According to HSE06, KAuSe2 (space group P4/mbm) (-1% biaxial strain in the (100) plane) has a lowest optical phonon at the zone centre (negative if imaginary) of 16.41 cm⁻¹.
According to MACE-MPA-0+D3(BJ) (machine-learned potential), Mg2BrI3 (space group Pm) has a formation energy of -1.49 eV per atom.
According to LDA, Rb2Na2HgAs2 (space group R-3m) has a lowest optical phonon at the zone centre (negative if imaginary) of 29.24 cm⁻¹.
According to LDA, Nb substituting for Cr in Cr3Si (space group Pm-3n) (1 in 24) has a density of states within about 0.4 eV of the Fermi level of 0.688 states/eV per atom.
At the r²SCAN+U+rVV10 level, monoclinic CsCrH₂F₆ (space group C2/c, no. 15) shows an electron mass within layers of 16 m_e, an electron density of states mass of 11 m_e, an effective density of conduction states at 300 K of 9.6e+20 per cm³, a distance to the next conduction band of its spin of 0.00 eV, a distance to the conduction bottom of the other spin of 1.14 eV and a hole mass of 14 m_e.
At the r²SCAN+U level, K2MnGeF6 (space group R-3) shows an energy above hull of 152 meV/atom and a density of 3.41 g/cm³.
According to HSE06, a F_O center (site 1 of 4) in triclinic potassium lead oxide (K₂PbO₂) (space group P-1, no. 2) (1 in 16) has a substitution energy of -1.33 eV.
At the r²SCAN+rVV10 level, rhombohedral MgAlInGeO₆ (space group R3, no. 146) shows a volume of 10.1 Å³ per atom.
According to r²SCAN, orthorhombic nickel cobalt sulfide (Ni₆Co₃S₈) (space group Imm2, no. 44) has a mean Bader basin volume (Ni) of 11.0 Å³, a mean Bader basin volume (Co) of 10.7 Å³ and a mean Bader basin volume (S) of 18.5 Å³.
At the LAK level, cubic calcium fluoride (CaF₂) (space group Fm-3m, no. 225) shows a lattice constant a of 5.446 Å. Measurements on it find a = 5.45 Å.
At the HSE06 level, monoclinic InAtBr₂ (space group C2/m, no. 12) shows a theoretical band gap of 2.32 eV.
According to r²SCAN, scheelite-type CaWO₄ (+4.5% shear strain between [110] and [001]) has a theoretical band gap of 4.48 eV.
According to r²SCAN+rVV10, triclinic C₁₆H₁₈Cs₂N₄O₁₂V₂ (space group P-1, no. 2) has a formation energy of -0.73 eV per atom.
According to DD-RSH-CAM, a Sb_Ga center in monoclinic gallium aluminum antimonide (GaAl₂Sb₃) (space group Cc, no. 9) (remark: further charges may be stable) has a transition level below conduction band (+2/+1) of 1.04 eV.
According to SevenNet-l3i5 (machine-learned potential), CsRh2As2 (space group I4/mmm) has a formation energy of -0.64 eV per atom.
At the r²SCAN+SOC level, monoclinic BaAcBS₄ (space group P2₁/m, no. 11) shows a r2SCAN gap with the coupling of 2.91 eV.
According to GW (G0W0@r²SCAN), cinnabar (HgS) (space group P3221) (+3% shear strain between [1-100] and [11-20]) has a theoretical smallest direct gap of 2.813 eV. In experiments on unstrained HgS (P3221), the band gap is 2.0 eV.
According to r²SCAN, Na2SeS (space group P-6m2) has a mean electron effective mass of 0.50 electron masses.
According to r²SCAN+U+rVV10, monoclinic TlMnICl₂ (space group P2₁/m, no. 11) has a distance to the next valence band of its spin of 0.00 eV.
According to r²SCAN, harmonic, tetragonal Sr₃BN₃ (space group P4/mmm, no. 123) has a lowest optical phonon at Γ (negative if imaginary) by r2SCAN of 71 cm⁻¹, a highest phonon at Γ without the LO shift by r2SCAN of 1697 cm⁻¹, a lowest phonon among the waves that double the cell (negative if imaginary) by r2SCAN of 13 cm⁻¹, a most imaginary phonon (negative, or 0 if there is none) by r2SCAN of 0 cm⁻¹, a top of the phonon spectrum by r2SCAN of 1740 cm⁻¹ and a mean phonon frequency by r2SCAN of 347 cm⁻¹.
According to r²SCAN, Er2CdS4 (space group Fd-3m) has a static dielectric constant of 13.1.
According to r²SCAN, wurtzite ZnTe (space group P63mc) has a mean electron effective mass of 0.11 electron masses. As measured, ZnTe (F-43m) has an electron mass of 0.12 m_e (average weighted mass).
At the r²SCAN level, cubic intermetallic TaFeIrZn (space group F-43m, no. 216) shows a theoretical band gap of 0.00 eV.
According to HSE06, the (001) face of tetragonal magnesium gallium tin arsenide (MgGa₂SnAs₄) (space group I-42m, no. 121) (terminated by a half layer of Ga over 2 As, from the bulk band edges) has a surface ionization energy of 5.22 eV.